When Sb₂ScY (R3̄m) is calculated with PBEsol, the lowest Γ-point phonon frequency excluding acoustic modes (imaginary reported as negative) is 122.9 cm⁻¹, the mean coefficient of linear thermal expansion at T = 300 K is 10.46 ppm/K, the macroscopic Grüneisen parameter at 300 K is 1.433, the isobaric heat capacity Cp at T = 300 K is 97.48 J/(mol K) and the entropy at 298.15 K is 149.96 J/(mol K). We ran PBEsol on CaMgPb (Pnma) and found that its lowest Γ-point phonon frequency excluding acoustic modes (imaginary reported as negative) is 47.01 cm⁻¹, its mean coefficient of linear thermal expansion at T = 300 K is 17.86 ppm/K, its macroscopic Grüneisen parameter at 300 K is 1.456, its isobaric heat capacity Cp at T = 300 K is 73.86 J/(mol K) and its entropy at 298.15 K is 118.74 J/(mol K). We ran PBEsol on AgAuIn (F4̄3m) and found that its lowest Γ-point phonon frequency excluding acoustic modes (imaginary reported as negative) is 110.2 cm⁻¹, its mean coefficient of linear thermal expansion at T = 300 K is 12.94 ppm/K, its macroscopic Grüneisen parameter at 300 K is 1.805, its isobaric heat capacity Cp at T = 300 K is 75.60 J/(mol K) and its entropy at 298.15 K is 146.55 J/(mol K). We ran PET-OMAD-S (machine-learned potential) on lutetium oxyfluoride (LuOF) (Pnma) (remark: doubtful: it relaxed to a cell whose proportions differ from the given one's by over 8%) and found that its lowest Γ-point phonon frequency excluding acoustic modes (imaginary reported as negative) is 68.31 cm⁻¹, its mean coefficient of linear thermal expansion at T = 300 K is 18.97 ppm/K, its macroscopic Grüneisen parameter at 300 K is 2.508, its isobaric heat capacity Cp at T = 300 K is 66.60 J/(mol K) and its entropy at 298.15 K is 70.17 J/(mol K). When RuV₂ (I4/mmm) is calculated with PET-OMAD-S (machine-learned potential), the lowest Γ-point phonon frequency excluding acoustic modes (imaginary reported as negative) is 194.0 cm⁻¹, the mean coefficient of linear thermal expansion at T = 300 K is 6.679 ppm/K, the α⊥c(300 K) is 8.023 ppm/K, the linear thermal expansivity along c at 300 K is 3.993 ppm/K, the macroscopic Grüneisen parameter at 300 K is 1.601 and the isobaric heat capacity Cp at T = 300 K is 68.40 J/(mol K). When PbSi₅ (Imm2) is calculated with PBEsol, the lowest Γ-point phonon frequency excluding acoustic modes (imaginary reported as negative) is 60.19 cm⁻¹, the mean coefficient of linear thermal expansion at T = 300 K is 2.427 ppm/K, the macroscopic Grüneisen parameter at 300 K is 0.356, the isobaric heat capacity Cp at T = 300 K is 126.96 J/(mol K) and the entropy at 298.15 K is 157.26 J/(mol K). When NiAs-type BiRh is calculated with PET-OMAD-S (machine-learned potential), the lowest Γ-point phonon frequency excluding acoustic modes (imaginary reported as negative) is 108.2 cm⁻¹, the mean coefficient of linear thermal expansion at T = 300 K is 11.77 ppm/K, the α⊥c(300 K) is 13.82 ppm/K, the linear thermal expansivity along c at 300 K is 7.662 ppm/K, the macroscopic Grüneisen parameter at 300 K is 2.269 and the isobaric heat capacity Cp at T = 300 K is 49.66 J/(mol K). We ran r2SCAN on AuCu₂ (Immm) and found that its lowest Γ-point phonon frequency excluding acoustic modes (imaginary reported as negative) is 108.7 cm⁻¹, its mean coefficient of linear thermal expansion at T = 300 K is 15.31 ppm/K, its macroscopic Grüneisen parameter at 300 K is 2.459, its isobaric heat capacity Cp at T = 300 K is 75.00 J/(mol K) and its entropy at 298.15 K is 115.17 J/(mol K). When Al2CTe (I-42d) is calculated with PET-OMAD-S (machine-learned potential), the lowest Γ-point phonon frequency excluding acoustic modes (imaginary reported as negative) is 114.1 cm⁻¹, the mean coefficient of linear thermal expansion at T = 300 K is 4.921 ppm/K, the macroscopic Grüneisen parameter at 300 K is 0.778, the isobaric heat capacity Cp at T = 300 K is 79.68 J/(mol K) and the entropy at 298.15 K is 90.84 J/(mol K). We ran r2SCAN on Si₃Sn (Fmm2) and found that its lowest Γ-point phonon frequency excluding acoustic modes (imaginary reported as negative) is 107.6 cm⁻¹, its mean coefficient of linear thermal expansion at T = 300 K is 3.242 ppm/K, its macroscopic Grüneisen parameter at 300 K is 0.488, its isobaric heat capacity Cp at T = 300 K is 85.04 J/(mol K) and its entropy at 298.15 K is 100.92 J/(mol K). When Hf₃NTa (Pm3̄m) is calculated with LDA, the lowest Γ-point phonon frequency excluding acoustic modes (imaginary reported as negative) is 121.3 cm⁻¹, the mean coefficient of linear thermal expansion at T = 300 K is 5.302 ppm/K, the macroscopic Grüneisen parameter at 300 K is 1.366, the isobaric heat capacity Cp at T = 300 K is 112.80 J/(mol K) and the entropy at 298.15 K is 169.15 J/(mol K). We ran r2SCAN on ScCuSe2 (C2/m) and found that its lowest Γ-point phonon frequency excluding acoustic modes (imaginary reported as negative) is 78.09 cm⁻¹, its mean coefficient of linear thermal expansion at T = 300 K is 14.18 ppm/K, its macroscopic Grüneisen parameter at 300 K is 1.377, its isobaric heat capacity Cp at T = 300 K is 96.48 J/(mol K) and its entropy at 298.15 K is 141.64 J/(mol K). We ran PBEsol on YHf2B6 (P6/mmm) and found that its lowest Γ-point phonon frequency excluding acoustic modes (imaginary reported as negative) is 161.9 cm⁻¹, its mean coefficient of linear thermal expansion at T = 300 K is 5.193 ppm/K, its macroscopic Grüneisen parameter at 300 K is 1.355, its isobaric heat capacity Cp at T = 300 K is 150.48 J/(mol K) and its entropy at 298.15 K is 126.36 J/(mol K). We ran PET-OMAD-S (machine-learned potential) on AsIn₃PSb (P3m1) and found that its lowest Γ-point phonon frequency excluding acoustic modes (imaginary reported as negative) is 33.07 cm⁻¹, its mean coefficient of linear thermal expansion at T = 300 K is 3.637 ppm/K, its α⊥c(300 K) is 4.933 ppm/K, its linear thermal expansivity along c at 300 K is 1.046 ppm/K, its macroscopic Grüneisen parameter at 300 K is 0.419 and its isobaric heat capacity Cp at T = 300 K is 141.96 J/(mol K). We ran PET-OMAD-S (machine-learned potential) on AlIn₃Sb₄ (I4̄2m) and found that its lowest Γ-point phonon frequency excluding acoustic modes (imaginary reported as negative) is 42.94 cm⁻¹, its mean coefficient of linear thermal expansion at T = 300 K is 6.036 ppm/K, its macroscopic Grüneisen parameter at 300 K is 0.652, its isobaric heat capacity Cp at T = 300 K is 191.52 J/(mol K) and its entropy at 298.15 K is 333.36 J/(mol K). When B₃Cr (R3̄m) is calculated with PET-OMAD-S (machine-learned potential), the lowest Γ-point phonon frequency excluding acoustic modes (imaginary reported as negative) is 261.8 cm⁻¹, the mean coefficient of linear thermal expansion at T = 300 K is 2.451 ppm/K, the macroscopic Grüneisen parameter at 300 K is 0.570, the isobaric heat capacity Cp at T = 300 K is 58.96 J/(mol K) and the entropy at 298.15 K is 40.76 J/(mol K). When CdMgSTe (R3m) is calculated with PET-OMAD-S (machine-learned potential), the lowest Γ-point phonon frequency excluding acoustic modes (imaginary reported as negative) is 46.83 cm⁻¹, the mean coefficient of linear thermal expansion at T = 300 K is 7.564 ppm/K, the macroscopic Grüneisen parameter at 300 K is 0.729, the isobaric heat capacity Cp at T = 300 K is 94.44 J/(mol K) and the entropy at 298.15 K is 149.84 J/(mol K). Experimentally, Na2O2 (P-62m) has a linear thermal expansion coefficient of 29.9 10⁻⁶/K (295 to 673 K, variable-temperature powder diffraction), a heat capacity of 89.2 J/(mol K) (298.15 K, evaluated compilation) and a standard entropy of 94.88 J/(mol K). We ran PBEsol on sodium peroxide (Immm) and found that its lowest Γ-point phonon frequency excluding acoustic modes (imaginary reported as negative) is 192.5 cm⁻¹, its mean coefficient of linear thermal expansion at T = 300 K is 27.78 ppm/K, its macroscopic Grüneisen parameter at 300 K is 1.495, its isobaric heat capacity Cp at T = 300 K is 2.657 k_B per atom and its entropy at 298.15 K is 2.875 k_B per atom. When As₄Ga₆PSb (Pmm2) is calculated with PBEsol, the lowest Γ-point phonon frequency excluding acoustic modes (imaginary reported as negative) is 47.50 cm⁻¹, the mean coefficient of linear thermal expansion at T = 300 K is 5.119 ppm/K, the macroscopic Grüneisen parameter at 300 K is 0.629, the isobaric heat capacity Cp at T = 300 K is 278.5 J/(mol K) and the entropy at 298.15 K is 405.7 J/(mol K). We ran r2SCAN on niobium monosulfide (NbS) (P6̄m2) and found that its lowest Γ-point phonon frequency excluding acoustic modes (imaginary reported as negative) is 352.5 cm⁻¹, its mean coefficient of linear thermal expansion at T = 300 K is 7.868 ppm/K, its α⊥c(300 K) is 6.241 ppm/K, its linear thermal expansivity along c at 300 K is 11.12 ppm/K, its macroscopic Grüneisen parameter at 300 K is 1.857 and its isobaric heat capacity Cp at T = 300 K is 45.28 J/(mol K). We ran PBEsol on CMgY₃ (Pm3̄m) and found that its lowest Γ-point phonon frequency excluding acoustic modes (imaginary reported as negative) is 103.8 cm⁻¹, its mean coefficient of linear thermal expansion at T = 300 K is 8.047 ppm/K, its macroscopic Grüneisen parameter at 300 K is 1.007, its isobaric heat capacity Cp at T = 300 K is 120.20 J/(mol K) and its entropy at 298.15 K is 167.30 J/(mol K). We ran PET-OMAD-S (machine-learned potential) on GaAl4As2P3 (I-4m2) and found that its lowest Γ-point phonon frequency excluding acoustic modes (imaginary reported as negative) is 67.99 cm⁻¹, its mean coefficient of linear thermal expansion at T = 300 K is 2.806 ppm/K, its macroscopic Grüneisen parameter at 300 K is 0.379, its isobaric heat capacity Cp at T = 300 K is 215.8 J/(mol K) and its entropy at 298.15 K is 261.4 J/(mol K). When SnHfSi2O8 (C2/m) is calculated with PBEsol, the lowest Γ-point phonon frequency excluding acoustic modes (imaginary reported as negative) is 95.30 cm⁻¹, the orientationally averaged electronic relative permittivity εr,∞ is 4.197, the mean coefficient of linear thermal expansion at T = 300 K is 4.271 ppm/K, the macroscopic Grüneisen parameter at 300 K is 1.110, the isobaric heat capacity Cp at T = 300 K is 208.2 J/(mol K) and the entropy at 298.15 K is 174.4 J/(mol K). When B (phase not stated) at ambient pressure is measured, the linear thermal expansion coefficient is 5 10⁻⁶/K (273 to 373 K) and the linear thermal expansion coefficient is 5 10⁻⁶/K (296 K, boron fibre, density 2.4 g/cm3). When B (rhombohedral, R-3m) at ambient pressure is measured, the heat capacity is 11.1 J/(mol K). When B (β, R-3m) at ambient pressure is measured, the linear thermal expansion coefficient is 5 10⁻⁶/K (273 to 373 K). When B (β, rhombohedral, R-3m) at ambient pressure is measured, the Grüneisen parameter is 1 (high-temperature value, thermal expansion). We ran PET-OMAD-S (machine-learned potential) on α-B (R-3m) (at 5 GPa) and found that its lowest Γ-point phonon frequency excluding acoustic modes (imaginary reported as negative) is 515.6 cm⁻¹, its mean coefficient of linear thermal expansion at T = 300 K is 2.648 ppm/K, its α⊥c(300 K) is 1.286 ppm/K, its linear thermal expansivity along c at 300 K is 5.373 ppm/K, its macroscopic Grüneisen parameter at 300 K is 0.651 and its isobaric heat capacity Cp at T = 300 K is 10.76 J/(mol K). We ran PBEsol on Mg₄RbSr (F4̄3m) and found that its lowest Γ-point phonon frequency excluding acoustic modes (imaginary reported as negative) is 91.09 cm⁻¹, its mean coefficient of linear thermal expansion at T = 300 K is 27.05 ppm/K, its macroscopic Grüneisen parameter at 300 K is 1.368, its isobaric heat capacity Cp at T = 300 K is 153.54 J/(mol K) and its entropy at 298.15 K is 251.88 J/(mol K). We ran PBEsol on digallium pentatelluride (Ga2Te5) (I4/m) and found that its lowest Γ-point phonon frequency excluding acoustic modes (imaginary reported as negative) is 61.18 cm⁻¹, its mean coefficient of linear thermal expansion at T = 300 K is 12.68 ppm/K, its α⊥c(300 K) is 12.71 ppm/K, its linear thermal expansivity along c at 300 K is 12.61 ppm/K, its macroscopic Grüneisen parameter at 300 K is 0.639 and its isobaric heat capacity Cp at T = 300 K is 170.66 J/(mol K).